tetragonal InSnMoO₆ [No. 102] was studied in r2SCAN+U, where its average volume per atom equals 12.0 Å3/atom.
Within DFT (r2SCAN), tetragonal TaCu₃Zn₂ [No. 123] is found to have an average volume per atom of 13.2 Å3/atom.
orthorhombic Cu₂GeO₃ [No. 62] was studied in DFT (r2SCAN), where its average volume per atom equals 11.3 Å3/atom.
monoclinic Fe₅Ga [No. 12] (+0.8% [010] uniaxial strain) was studied in PET-OMat-S (machine-learned potential), where its average volume per atom equals 11.9 Å3/atom.
monoclinic Pt₁₆Si₁₅As [No. 6] was studied in DFT (r2SCAN), where its average volume per atom equals 15.2 Å3/atom.
Within hybrid DFT (HSE06), Magnéli phase tetravanadium heptoxide is found to have an average volume per atom of 10.1 Å3/atom. In experiments on it, the volume is 10.04 Å³/atom (diffraction).
Within PET-OMat-S (machine-learned potential), In6N2P3Sb [Pm] (+1% biaxial strain in the (010) plane) is found to have an average volume per atom of 24.1 Å3/atom.
tetragonal CoMgGe [No. 129] was studied in DFT (PBEsol), where its average volume per atom equals 15.0 Å3/atom.
Within PET-OMAD-S+D3(BJ) (machine-learned potential), cubic aluminum niobate [No. 216] (at a pressure of 6 GPa) is found to have an average volume per atom of 22.3 Å3/atom.
Within r2SCAN+rVV10, orthorhombic Ba₂PrAlSe₅ [No. 36] is found to have an average volume per atom of 30.1 Å3/atom.
orthorhombic ZrSnS₃ [No. 62] was studied in DFT (r2SCAN), where its average volume per atom equals 25.0 Å3/atom. Experimentally, it has a volume of 23.63 Å³/atom (295 K, diffraction).
tetragonal VZnGa₂ [No. 119] (+2.4% [001] uniaxial strain) was studied in DFT-LDA, where its average volume per atom equals 13.9 Å3/atom.
Within r2SCAN+rVV10, monoclinic TiTeSe₄ [No. 12] is found to have an average volume per atom of 25.6 Å3/atom.
Within SevenNet-0 (machine-learned potential), rhombohedral SnGe₃O₄ [No. 166] (remark: doubtful: it relaxed to a cell whose proportions differ from the given one's by over 8%) is found to have an average volume per atom of 16.6 Å3/atom.
C11H12ClN3O [P-1] was studied in r2SCAN+rVV10, where its average volume per atom equals 9.2 Å3/atom.
Within DFT (r2SCAN), C15 NbCo₂ is found to have an average volume per atom of 12.4 Å3/atom. In the lab, it shows a volume of 12.95 Å³/atom (diffraction).
Within r2SCAN+rVV10, cubic TmPd₂Sn [No. 225] is found to have an average volume per atom of 18.4 Å3/atom. When it is measured, the volume is 19.14 Å³/atom (diffraction).
monoclinic Lu₂ZrO₅ [No. 14] was studied in DFT (r2SCAN), where its average volume per atom equals 12.9 Å3/atom.
Within DFT (r2SCAN), monoclinic Mg₂Ag₃Ga₈ [No. 12] is found to have an average volume per atom of 19.0 Å3/atom.
Within DFT (r2SCAN), tetragonal ScTiGaAl₅ [No. 123] is found to have an average volume per atom of 16.2 Å3/atom.
Within DFT (r2SCAN), orthorhombic Y₆Au₅Zn [No. 65] is found to have an average volume per atom of 23.0 Å3/atom.
orthorhombic V₃B₄ [No. 71] (+1.5% [001] uniaxial strain) was studied in DFT (r2SCAN), where its average volume per atom equals 8.5 Å3/atom. As measured, unstrained V3B4 (Immm) has a volume of 8.52 Å³/atom (diffraction).
Within r2SCAN+rVV10, triclinic chromium(II) hydrazinium sulfate [No. 2] is found to have an average volume per atom of 8.5 Å3/atom. When Cr(N2H5)2(SO4)2 (P-1) is measured, the volume is 8.71 Å³/atom (100 K, diffraction).
Within DFT (r2SCAN), orthorhombic YRh₂Zn₁₀ [No. 69] is found to have an average volume per atom of 15.4 Å3/atom.
Within DFT-LDA, monoclinic SnGeSeTe [No. 6] (-1.5% isotropic strain within the (001) plane) is found to have an average volume per atom of 25.6 Å3/atom.
tetragonal Cs₂K₂Mg₄SbAs₃ [No. 107] (+1.5% isotropic strain within the (001) plane) was studied in mBEEF, where its average volume per atom equals 31.6 Å3/atom.
Within r2SCAN+rVV10, rhombohedral tin carbide [No. 166] is found to have an average volume per atom of 16.5 Å3/atom.
tetragonal Y₂Pd₂Pb [No. 127] was studied in DFT (r2SCAN), where its average volume per atom equals 22.4 Å3/atom. Experiment gives it a volume of 21.95 Å³/atom (diffraction).
tetragonal Sc₃Au₂ [No. 127] was studied in DFT (r2SCAN), where its average volume per atom equals 20.8 Å3/atom.
monoclinic Fe₆InGa₃Al₂ [No. 8] was studied in SevenNet-l3i5 (machine-learned potential) (remark: doubtful: it relaxed to a cell whose proportions differ from the given one's by over 8%), where its average volume per atom equals 13.2 Å3/atom.
tetragonal Ti₄MoN₂ [No. 139] was studied in DFT (r2SCAN), where its average volume per atom equals 12.5 Å3/atom.
Within DFT (PBEsol), monoclinic Sn₂Si₅Ge [No. 6] is found to have an average volume per atom of 23.5 Å3/atom.